First-principles data

- CoPb2 (No. 140): SevenNet-0 (machine-learned potential) volume 21.5 Å³/atom
- Sc2O2Te (No. 164): DFT-LDA volume 15.0 Å³/atom
- La8SbAs3Te4 (No. 166): r2SCAN+rVV10 volume 32.2 Å³/atom
- AgSc2Te4 (No. 166): r²SCAN volume 29.1 Å³/atom
- Y3Al3V2O12 (No. 230): r2SCAN+U volume 11.3 Å³/atom
- HfZrTiRh (No. 44): r²SCAN volume 18.4 Å³/atom
- GaAl3As4 (P63mc): r2SCAN+rVV10 volume 22.7 Å³/atom
- hexagonal holmium manganite (No. 185): HSEsol volume 11.9 Å³/atom; vs experiment: volume = 12.43 Å³/atom (diffraction)